Sr3MgV2O9 in No. 164 was studied in r2SCAN, where its elastic constant C11 equals 293 GPa, its elastic constant C12 equals 90.1 GPa, its elastic constant C13 equals 76.3 GPa, its elastic constant C33 equals 285 GPa, its elastic constant C44 equals 90.8 GPa and its elastic constant C14 equals 12.8 GPa.
Within HSE06, SrPdF5 in No. 15 is found to have a calculated smallest valence-to-conduction band separation at the same k-point of 2.97 eV.
KLiTlBi in No. 160 was studied in r2SCAN+rVV10, where its in-plane (ab) hole effective mass equals 0.57 m_0 and its hole effective mass along [001] equals 0.25 m_0.
Within AM05, SrIn4Bi2 in No. 12 (remark: doubtful: it includes the strain energy of another functional's geometry) is found to have an E_f of -0.22 eV atom⁻¹.
Within r2SCAN with HSE06 band edges, Vac_Ga in FeGa3 in No. 136 (4c site (0, 0.5, 0), most favorable growth conditions for this defect) is found to have an E_f(q = +3, E_F = E_VBM) of 0.33 eV and an E_f(q = +2, E_F = E_VBM) of 0.71 eV.
Within r2SCAN, Ca3Sc4O8 in R-3m is found to have a magnetization M of 0.00 μB per atom.
C15 TaV2 in No. 227 was studied in r2SCAN, where its cell volume per atom equals 14.9 Å³/atom. Experiment gives it a volume of 15.29 Å³/atom (diffraction).
Y3HfAl8 in P3m1 was studied in r2SCAN, where its E_f equals -0.54 eV atom⁻¹.
Bi2CoO6 in No. 136 was studied in r2SCAN+U, where its 6s-projected electron count per Bi site in the occupied bands equals 1.0, its centre of gravity of the occupied Bi 6s states with respect to the Fermi energy equals -9.50 eV, its 6p-projected electron count per Bi site in the occupied bands equals 1.1, its centre of gravity of the occupied Bi 6p states with respect to the Fermi energy equals -4.68 eV, its 3d-projected electron count per Co site in the occupied bands equals 7.1 and its centre of gravity of the occupied Co 3d states with respect to the Fermi energy equals -2.56 eV.
Within r2SCAN, BaPbTi3O8 in Cm is found to have a cell volume per atom of 14.4 Å³/atom.
ZrNiZnIn in No. 216 was studied in r2SCAN, where its mean Zr Bader volume equals 14.7 Å^3, its mean Ni Bader volume equals 16.5 Å^3, its mean Zn Bader volume equals 15.6 Å^3 and its mean In Bader volume equals 18.9 Å^3.
ZnGa2SiAs4 in I-42m was studied in r2SCAN shifted to the HSE06 gap, where its calculated absorption threshold measured from the band-gap energy equals 0.09 eV, its direct absorption onset at α = 10 μm⁻¹ equals 2.69 eV, its optical absorption coefficient for vertical transitions at a wavelength of 589 nm equals 2.9 per μm and its ideal PCE at 0.5 μm absorber thickness (direct transitions only) equals 25.5 %.